{"compound": "Li3In", "space_group": "Fm-3m", "method": "r²SCAN, at 300 K with vibrations", "mean atomic volume at T = 300 K (r²SCAN, lattice vibrations included) [Å3/atom]": 19.04}
{"compound": "PrNi2Ge2", "space_group": "I4/mmm", "method": "r²SCAN, at 300 K with vibrations", "mean atomic volume at T = 300 K (r²SCAN, lattice vibrations included) [Å3/atom]": 17.10, "observed": "volume 16.77 Å³/atom (diffraction)"}